CuBaGe$_{2}$ (space group #166) / DFT (r2SCAN) / cell volume per atom 22.9 A^3/atom
CdI2-type NiTe$_{2}$ / PET-OMAD-S (machine-learned potential) / cell volume per atom 22.0 A^3/atom; vs measured: volume = 22.94 Å³/atom (diffraction)